Computed values

formula  symmetry  case  functional  remark  result  experimental value
YAB (YAl$_{3}$B$_{4}$O$_{12}$)  R32  substitutional N impurity at the O site, 9e site (0.41, 0, 0.5)  r2SCAN with HSE06 band edges  further charges may be stable  zero-phonon line energy E$_{ZPL}$ for capture of an electron by the defect with charge 0 4.51 eV; reorganisation energy λ for electron capture by a centre of charge 0 1.57 eV; average phonon energy ⟨ħω⟩ for electron trapping at a defect of charge 0 95 meV; lower limit on the Huang–Rhys factor for electron capture by a center of charge 0 16.5; PL band maximum ħω_max for radiative capture of a CBM electron in charge state 0 2.95 eV  -
Zn$_{2}$RhCa$_{8}$  C2/m  -  r2SCAN  -  second-order elastic constant C$_{11}$ 36.9 GPa; second-order elastic constant C$_{12}$ 18.6 GPa; second-order elastic constant C$_{13}$ 20.6 GPa; second-order elastic constant C$_{22}$ 42.2 GPa; second-order elastic constant C$_{23}$ 18.7 GPa; second-order elastic constant C$_{33}$ 44.3 GPa  -
Rh$_{3}$Ru  Pmmm  -  PET-MAD-S 1.6 (machine-learned potential)  without LO-TO splitting  top zone-centre optical mode 223 1/cm  -
InSr$_{6}$Ba$_{2}$  Pm  -  r2SCAN  -  heat of formation -0.12 eV per atom  -
Ga$_{2}$Mn$_{2}$Mg  P4/mbm  -  r2SCAN  -  magnetisation μ$_{0M}$ 0.99 T; spin polarization at E$_{F}$ -8 %  -
AgRbC$_{2}$  P4/mmm  -  r2SCAN  -  EFG tensor eigenvalue V$_{zz}$ for C -4.67 ×10²¹ V/m²; carbon electric field gradient (EFG) asymmetry parameter 0.00  -
CuAlCl4  P-42c  Cu vacancy  r2SCAN with HSE06 band edges  further charges may be stable  zero-phonon line energy E$_{ZPL}$ for capture of an electron by the defect with charge 0 3.21 eV; reorganisation energy λ for electron capture by a centre of charge 0 0.49 eV; average phonon energy ⟨ħω⟩ for electron trapping at a defect of charge 0 42 meV; lower limit on the Huang–Rhys factor for electron capture by a center of charge 0 11.5; classical activation energy for non-radiative electron capture by a centre of charge 0 3.81 eV; PL band maximum ħω_max for radiative capture of a CBM electron in charge state 0 2.73 eV  -
Ti4Ta2Sn3C4  R3m  -  r2SCAN  -  mean atomic volume 14.5 A^3/atom  -
Pd$_{2}$LaB$_{2}$C  I4/mmm  -  r2SCAN  -  bare intraband plasma frequency ħω_p 4.81 eV; lowest bare plasma energy over all polarisations 4.25 eV; energy of the lowest plasmon mode 12.22 eV; solar absorptivity of the opaque material 49 %; spectral width of the indefinite-permittivity range 0.19 eV  -
Ga$_{3}$Nb$_{5}$  I4/mcm  -  r2SCAN  -  average interband ε₂ between 800 and 2500 nm 40  -
mullite-type Mn$_{2}$NdO$_{5}$  -  -  r2SCAN+U  -  average Nd Bader charge 2.26 e; average Mn Bader charge 1.90 e; average O Bader charge -1.21 e  -
Bi$_{2}$Ge$_{3}$Te$_{6}$  R3m  -  r2SCAN+SOC  The undoped crystal's own electrons and holes change the coefficient by 10 μV/K or more up to 10²⁰ per cm³ at 300 K, up to 10²⁰ at 600 K and up to 10²⁰ at 900 K, and the second set's often at heavier doping and lower temperature too. Those values, of which some even have their sign reversed, hang on the overlap, and on giving electrons and holes the same relaxation time. r2SCAN can close a real gap. HSE06 gives these bands no gap  σ$_{a}$/τ (undoped, 300 K) 13 ×10¹⁸ per Ω m s; σ$_{a}$/τ (undoped, 600 K) 21 ×10¹⁸ per Ω m s; σ$_{a}$/τ (undoped, 900 K) 27 ×10¹⁸ per Ω m s  -
amorphous Al$_{0.4286}$O$_{0.4286}$N$_{0.1429}$  -  substitutional F impurity at the N site, site-averaged  HSE06  this method failed its lab check in oxides; a learned potential made the glass  Anderson effective correlation energy U for the +1 charge state -1.08 eV  -
ZnRh$_{2}$Zr$_{2}$  Immm  -  r2SCAN  -  imaginary part of the interband dielectric function at 0.5 eV 52; imaginary part of the interband dielectric function at 0.75 eV 39; imaginary part of the interband dielectric function at 1 eV 37; imaginary part of the interband dielectric function at 1.25 eV 32; imaginary part of the interband dielectric function at 1.5 eV 24; imaginary part of the interband dielectric function at 2 eV 17  -
Al$_{4}$Zn$_{4}$Ag$_{3}$  P$\bar{1}$  -  r2SCAN  -  second-order elastic constant C$_{24}$ 9.9 GPa; second-order elastic constant C$_{25}$ -3.8 GPa; second-order elastic constant C$_{26}$ -22.5 GPa; second-order elastic constant C$_{34}$ 11.5 GPa; second-order elastic constant C$_{35}$ -3.8 GPa; second-order elastic constant C$_{36}$ 0.0 GPa  -
Ac2CoFeO6  P4/mmm  -  r2SCAN+U  -  calculated bandgap 1.92 eV  -
SrPd6Bi  Cmmm  -  vdW-DF3-opt1  -  electronic DOS in a window of about ±0.4 eV centered on the Fermi energy 0.468 states/eV per atom  -
Hf$_{2}$Y$_{2}$O$_{5}$Se$_{2}$  I4/mmm  substitutional F impurity at the Se site, Δμ at the growth limit of lowest defect ΔH$_{f}$  r2SCAN with HSE06 band edges  -  charge-state +1 formation energy (E$_{F}$ at the VB maximum) -1.07 eV; charge-state 0 formation energy (E$_{F}$ at the VB maximum) 1.99 eV  -
AgSbTe$_{2}$  P4/mmm  -  r2SCAN+rVV10  -  density of states at the Fermi level with spin-orbit coupling 0.35 per eV per atom  -
MgCN$_{2}$  Pnma  substitutional O impurity at the N site (site 2 of 2), sublattice concentration 1/16  r2SCAN+rVV10  -  calculated widest DOS gap near the Fermi level E$_{F}$ 1.861 eV; calculated E$_{LUMO}$ − E$_{HOMO}$ 1.861 eV  -
NbBa$_{2}$Li$_{3}$N$_{4}$  C2/c  -  HSE06, of the electrons alone, at long wavelengths  -  index of refraction (n) 2.288; double refraction 0.044  -
Al$_{2}$Ga$_{5}$Ag  P1  -  r2SCAN  -  absorption cross section per unit volume of a small sphere in water from 400 to 700 nm 5.1 μm²/μm³; absorption cross section per unit volume of a small sphere in water from 700 to 1350 nm 1.8 μm²/μm³  -
C$_{11}$H$_{8}$F$_{7}$N$_{2}$O$_{3}$PS  Pc  -  r2SCAN+rVV10  -  electron effective mass 26.00 m₀  -
ordered Cd$_{0.5}$Zn$_{0.5}$Se  Pmn2$_{1}$  -  r2SCAN+SOC  -  r2SCAN band gap with spin-orbit coupling 1.30 eV  Cd0.5Zn0.5Se (alloy, F-43m): band gap = 2.1 eV (experimental value quoted from Adachi's 2009 compilation)
Sn$_{2}$Rh$_{2}$La  P4/nmm  -  r2SCAN  -  EFG tensor eigenvalue V$_{zz}$ for La 4.66 ×10²¹ V/m²; lanthanum electric field gradient (EFG) asymmetry parameter 0.00; La quadrupolar coupling constant C$_{Q}$ (absolute value) 23.2 MHz; highest-frequency La NQR line 4.98 MHz  -
Au$_{2}$Nb$_{3}$Ti$_{3}$  R32  -  WC  -  electronic DOS in a window of about ±0.2 eV centered on the Fermi energy 0.675 states/eV per atom  -
NaB$_{3}$O$_{5}$  P2$_{1}$/c  -  SCAN  -  lattice parameter along the a axis 8.862 angstrom; lattice constant b 11.062 angstrom; cell length c 12.026 angstrom; unit-cell angle β 90.33 °  -
Ta$_{6}$Bi$_{2}$O$_{19}$  P6$_{3}$/mcm  -  HSE06  -  calculated bandgap 0.00 eV  -
monolayer PtSe2 on Au(110)  -  -  r2SCAN+rVV10  -  ideal work of separation (unrelaxed) 0.937 J/m²; vertical distance between the monolayer and the surface 2.40 angstrom; contact work function 5.04 eV; change in vacuum level upon adsorption of the 2D material -0.194 eV  -
NbV2C  Cmcm  -  r2SCAN  -  heat of formation -0.42 eV per atom  -
SrRhAs  I41md  -  r2SCAN  -  absorption cross section per unit volume of a small sphere in water from 400 to 700 nm 26 μm²/μm³; absorption cross section per unit volume of a small sphere in water from 700 to 1350 nm 7.5 μm²/μm³  -
Ti$_{5}$Sc  C2/c  -  r2SCAN  -  plasma frequency 2.10 eV; rms band velocity at the Fermi level 1.97 ×10⁵ m/s; λ × ρ$_{0}$ 25.4 ×10⁻¹⁶ Ω m²; min. plasma freq. 1.85 eV; largest principal value of ω$_{p}$ 2.40 eV; product of resistivity and electron mean free path along the most favourable axis 22.4 ×10⁻¹⁶ Ω m²  -